| Crystal | Space group | System | Theory | Remark | Result | lab value |
|---|---|---|---|---|---|---|
| SrNb4O6(001) [P4/mmm]/CaS(100) [Fm-3m] junction | - | - | r2SCAN+rVV10 | - | minimum interfacial distance 2.58 Å; interfacial dipole -0.23 eV | - |
| silicon(IV) selenide (SiSe2) | #21 | - | rev-vdW-DF2 | - | V/N 25 A^3/atom | SiSe2 (Ibam): volume 28.25 Å³/atom (diffraction) |
| ZrS3/MgAl2S4 heterobilayer | - | - | r2SCAN+rVV10 with HSE06 band edges | - | band offset CBM(ZrS3) − CBM(MgAl2S4) -1.70 eV | - |
| CrAmTeO6 | P-31c | - | r2SCAN+U | - | electron DOS mass m_de 13 m₀; N_C (300 K) 1.1e+21 cm⁻³; spacing of the two lowest conduction bands in the spin channel of the CBM 0.00 eV; hole effective mass 20 m₀; m_h* (DOS) 13 m₀; N_V (300 K) 1.1e+21 cm⁻³ | - |
| Pd2HfF8 | #12 | - | r²SCAN | - | highest spin moment in any atom-centred sphere 1.39 Bohr magnetons | - |
| α-quartz silicon(IV) oxide | #154 | B-for-Si substitution adjacent to a Mg-for-Si substitution (B_Si–Mg_Si) | HSE06 | the host may rearrange around B_Si–Mg_Si(+2); shallow levels aren't counted | q_max (most positive stable charge) 2 e | - |
| AgGaSnSe4 | #82 | - | r2SCAN+rVV10 | - | phonon free energy at 50 K 24 meV per atom; phonon free energy at 100 K 18 meV per atom; phonon free energy at 200 K -7 meV per atom; phonon free energy at 298 K -44 meV per atom; phonon free energy at 600 K -200 meV per atom; phonon free energy at 1000 K -466 meV per atom | - |
| junction between InAs1−xSbx (x = 0.25) and GaSb, coherently strained to (001)-oriented InAs0.75Sb0.25 | - | - | HSE06 with spin–orbit coupling | - | band offset CBM(GaSb) − CBM(InAs0.75Sb0.25) 0.734 eV; band offset VBM(InAs0.75Sb0.25) − VBM(GaSb) -0.386 eV; theoretical energy gap of InAs0.75Sb0.25 0.0541 eV; theoretical energy gap of GaSb 0.401 eV | - |
| Y3In | #139 | - | r²SCAN | - | density of states at the Fermi energy 0.70 per eV per atom | - |
| RuSbO4 | #109 | - | r2SCAN and HSE06 | - | static ε_r 11 | - |
| Nb3Ru | Pm-3n | - | r²SCAN | - | minimum Nb–Nb interatomic distance 2.57 Å; nearest-neighbour Nb–Ru distance 2.87 Å | - |
| KCaBr3 | Cmcm | - | HSE06 | - | theoretical minimum direct band gap 5.623 eV | - |
| Rb2Hg3S4 | Ibam | interstitial Hg | HSE06 | further charges may be stable | (+2/0) level relative to the valence band maximum 1.67 eV; (+2/0) level's depth below the conduction band minimum 1.06 eV | - |
| Na2Hg3S4 | #61 | - | r2SCAN shifted to the HSE06 gap | - | theoretical absorption onset energy minus bandgap 0.06 eV; direct-transition absorption onset at α = 10 × 10⁴ cm⁻¹ 3.04 eV; absorption coefficient at 589 nm from direct transitions 0.00 per μm; photovoltaic efficiency limit of a 0.5 μm film from direct optical transitions 16.0 % | - |
| W4SiB | #124 | - | r²SCAN | - | density of states at the Fermi energy 0.48 per eV per atom | - |
| Zr2FePtSb2 | #122 | - | r²SCAN | - | stiffness coefficient c11 249 GPa; stiffness coefficient c12 98.7 GPa; stiffness coefficient c13 91.6 GPa; stiffness coefficient c33 255 GPa; stiffness coefficient c44 70.2 GPa; stiffness coefficient c66 65.6 GPa | - |
| LaAu3Sn2 | #71 | - | r²SCAN | - | imaginary part of the interband dielectric function at 0.5 eV 68; imaginary part of the interband dielectric function at 0.75 eV 46; imaginary part of the interband dielectric function at 1 eV 45; imaginary part of the interband dielectric function at 1.25 eV 49; imaginary part of the interband dielectric function at 1.5 eV 38; imaginary part of the interband dielectric function at 2 eV 18 | - |
| Cr3S4 | Fd-3m | - | r²SCAN | - | Cr-3d N(E_F) per eV per Cr atom 0.48; S-3p N(E_F) per eV per S atom 0.19 | - |
| CuZn2GaS4 | #121 | at a temperature of 600 K | r²SCAN | - | lattice thermal conductivity κ_L in the a direction 6.8 W/m-K; lattice contribution to the b-axis thermal conductivity 6.8 W/m-K; κ_lat (c axis) 7.2 W/m-K | - |
| YMgZn | P-62m | - | r²SCAN | - | density of states at the Fermi energy 0.71 per eV per atom | - |
| V4O9 | Cmmm | - | r2SCAN+U shifted to the HSE06 gap | - | theoretical absorption onset energy minus bandgap 0.21 eV; direct-transition absorption onset at α = 10 × 10⁴ cm⁻¹ 3.04 eV; absorption coefficient at 589 nm from direct transitions 1.4 per μm; photovoltaic efficiency limit of a 0.5 μm film from direct optical transitions 18.8 % | - |
| TiAl(101) bonded to Ti-ended Ti2AlC(0001) | - | - | r2SCAN+rVV10 | - | ideal work of separation 4.11 J/m^2; work of adhesion W_ad (at most 2γ_metal) 4.09 J/m^2; wetting angle θ 0 °; interlayer distance at the interface 2.46 Å | - |
| Ta6C3N(10-10) surface | #146 | terminated by Ta4C2N (out of Ta6C3N), with Ta6C3N beneath | r²SCAN | - | workfunction 3.9 eV | - |
| yttrium polyphosphate (YP3O9) | #20 | - | r²SCAN | - | E_above_hull 11 meV per atom; E_coh 5.79 eV/atom; density ρ 3.29 g/cm3 | - |